DFT results

BaPt3In4 (space group No. 166)
functional: r2SCAN
Bader volume averaged over Ba sites: 27.2 Å³
Bader volume averaged over Pt sites: 30.0 Å³
Bader volume averaged over In sites: 21.1 Å³

In5SnSb3Te (space group P1), -1.2% uniaxial strain along [010]
functional: PET-OMat-S (machine-learned potential)
remark: without LO-TO splitting
highest-frequency Γ mode without LO–TO splitting: 175 cm-1

double perovskite Cs2NaEuF6
functional: r2SCAN
ΔE_f: -3.39 eV/atom

Tl3NpF7 (space group No. 8)
functional: r2SCAN
volume per atom: 20.3 Å3/atom

MgNbPt2 (space group No. 225)
functional: r2SCAN
calculated energy gap: 0.00 eV

Ba2GaGeAs (space group No. 59)
functional: r2SCAN+rVV10
reflectance at 450 nm: 37 %
reflectance at 550 nm: 37 %
reflectance at 633 nm: 36 %
reflectance at 650 nm: 35 %

anatase-type SnO2
functional: r2SCAN
Pugh ratio (K/G): 3.00
longitudinal wave speed c_L: 6.24 km/s
transverse elastic wave velocity v_t: 3.00 km/s
average elastic wave velocity v_m: 3.37 km/s
Debye temperature (Θ_D): 421 K
minimum phonon thermal conductivity: 1.2 W/m-K
measured: SnO2 (P42/mnm): mean speed of sound = 4.184 km/s (polycrystal, ultrasonic), Debye temperature = 570 K; SnO2 (rutile, P42/mnm): longitudinal speed of sound = 7.062 km/s (298 K, Hill average from single-crystal constants, ultrasonic pulse), transverse speed of sound = 3.818 km/s (298 K, Hill average from single-crystal constants, ultrasonic pulse)

W2NbAl5 (space group No. 139)
functional: LDA
volume per atom: 15.1 Å3/atom

La8Sn5Te (space group No. 82)
functional: r2SCAN
Fermi-level density of states: 0.70 per eV per atom

Y10PdAl3 (space group No. 194)
functional: r2SCAN
electron count per formula unit in the interstitial region: 0.71

CsCu2ICl2 (space group No. 11), CB electrons
functional: HSE06+SOC
peak thermoelectric power factor per relaxation time at 300 K: 2.5 ×10¹⁰ W/(m K² s)
peak thermoelectric power factor per relaxation time at 600 K: 6.7 ×10¹⁰ W/(m K² s)
peak thermoelectric power factor per relaxation time at 900 K: 11 ×10¹⁰ W/(m K² s)

Pt3Te8 (space group No. 148)
functional: r2SCAN+rVV10
minimum platinum–tellurium bond distance d_min: 2.67 Å